First-principles data

At the MS2 level, wolframite InNbO4 shows a second-order elastic constant C33 of 283 GPa, a second-order elastic constant C44 of 66.1 GPa and a second-order elastic constant C66 of 56.5 GPa.

According to r2SCAN with HSE06 band edges, an Al antisite on the N site in rhombohedral Al2(CN2)3 (R-3c) (remark: further charges may be stable) has a trap level Et − Ev (+/0) of 2.94 eV and a trap depth Ec − Et (+/0) of 1.23 eV.

At the r²SCAN level, tetragonal Pd5ZnS (P4/mmm) shows a real part of the dielectric function at 633 nm of -9.3 and an imaginary part of the relative permittivity at 633 nm of 22.

At the r²SCAN level, YTi2Zn9 (R-3m) shows an Y 4d projected DOS at the Fermi level (states/eV per Y atom) of 0.59, a Ti 3d projected DOS at the Fermi level (states/eV per Ti atom) of 0.86 and a Zn 3d projected DOS at the Fermi level (states/eV per Zn atom) of 0.008.

At the r2SCAN+U+rVV10 level, CsKMnI4 (P21/m) shows a volume of 44 A^3/atom.

At the r²SCAN level, tetragonal Y2Cu3AuGa4 (P-4m2) shows an imaginary dielectric function ε2 (interband only) at 0.5 eV of 44, an imaginary dielectric function ε2 (interband only) at 0.75 eV of 37, an imaginary dielectric function ε2 (interband only) at 1 eV of 28, an imaginary dielectric function ε2 (interband only) at 1.25 eV of 21, an imaginary dielectric function ε2 (interband only) at 1.5 eV of 19 and an imaginary dielectric function ε2 (interband only) at 2 eV of 10.

At the r²SCAN level, PdSi2 (Cmce) shows a Pd 4d orbital occupancy per atom of 9.2, a Pd 4d-band center vs. EF (occupied states) of -5.25 eV, a Si 3p orbital occupancy per atom of 2.6 and a Si 3p-band center vs. EF (occupied states) of -4.73 eV.

According to r²SCAN, Se 3d in hexagonal W7MoSe16 (P-6m2) (reference: 2H-NbSe2, in space group 194) has a binding energy relative to the valence band maximum of 54.15 eV, a core-level binding energy shift of 1.05 eV, an initial-state component of the XPS chemical shift of 0.63 eV and a relaxation contribution to the binding energy shift of 0.41 eV.

According to r²SCAN, monoclinic Hf3NiPd3As4 (Pm) has a N(EF) with SOC of 0.09 per eV per atom.

At the HSE06 level, ScGaAlP3 (C222) shows an electron effective mass m* of 0.57 mₑ.

At the HSE06 level, the (100) surface of PdAgO2 (C2/m) (5.7 Å film) shows a CBM depth below vacuum of 3.5 eV.

At the r2SCAN+rVV10 level, alpha-ZrMo2O8 shows an energy offset between the first and second valence bands of 0.00 eV.

According to r²SCAN, Mg2CuZn (Cmcm) has an incompressibility of 68 GPa.

According to r²SCAN, tetragonal Sc4NiPd3 (P4/mmm) has a density of states at the Fermi energy of 0.62 per eV per atom.

At the HSE06 level, olivine-type Mn2SiS4 shows a calculated energy gap of 2.5 eV.

At the r²SCAN level, ZnSiO3 ilmenite (remark: without LO-TO splitting) shows a highest-frequency Γ mode without LO–TO splitting of 794 1/cm.

According to revPBE+D3, cubic GdPt2 (Fd-3m) (remark: in its own antiferromagnetic order) has a net magnetization of 0.0 Bohr magnetons per atom. As measured, it has a net moment of 2.33 μB/atom (roughly, by magnetic measurements).

According to r2SCAN+rVV10, Ba3SnO (Imma) has a reflectance at a wavelength of 450 nm of 33 %, a reflectance at a wavelength of 550 nm of 39 %, a reflectance at a wavelength of 633 nm of 40 % and a reflectance at a wavelength of 650 nm of 39 %.

According to r2SCAN+rVV10, rhombohedral SnSiC2 (R3m) has a density of electronic states g(E) within roughly 0.2 eV on either side of the Fermi level of 0.072 states/eV per atom.

At the r²SCAN level, Ba3Bi2O6 (P-1) shows a calculated energy gap of 3.4 eV.

At the r2SCAN with spin–orbit coupling level, electrons in Cu2TeSe3 (Cc) (remark: The undoped crystal's own electrons and holes change the coefficient by 10 μV/K or more up to 10¹⁹ per cm³ at 600 K and up to 10²⁰ at 900 K, and the second set's often at heavier doping and lower temperature too. Those values hang on the gap, and on giving electrons and holes the same relaxation time. r2SCAN usually makes a gap too narrow. HSE06 gives these bands a gap of 0.97 eV) shows a peak τ-scaled power factor σS²/τ at 300 K of 6.9 ×10¹⁰ W/(m K² s), a peak τ-scaled power factor σS²/τ at 600 K of 18 ×10¹⁰ W/(m K² s) and a peak τ-scaled power factor σS²/τ at 900 K of 26 ×10¹⁰ W/(m K² s).

According to r²SCAN, orthorhombic Ta3Mo3B4 (Amm2) has an incompressibility of 298 GPa.

At the HSE06 level, the (011) surface of BiPS4 (Ibca) (ending in 2 S over BiS3, from the bulk band edges) shows a CBM depth below vacuum of 4.3 eV.

At the r2SCAN+rVV10 level, rhombohedral Rb3Sc2Cl9 (R-3c) shows an energy above hull (E_hull) of 0.0 meV per atom, a crystal binding energy relative to isolated atoms of 4.12 eV per atom and a calculated density of 2.90 g/cc.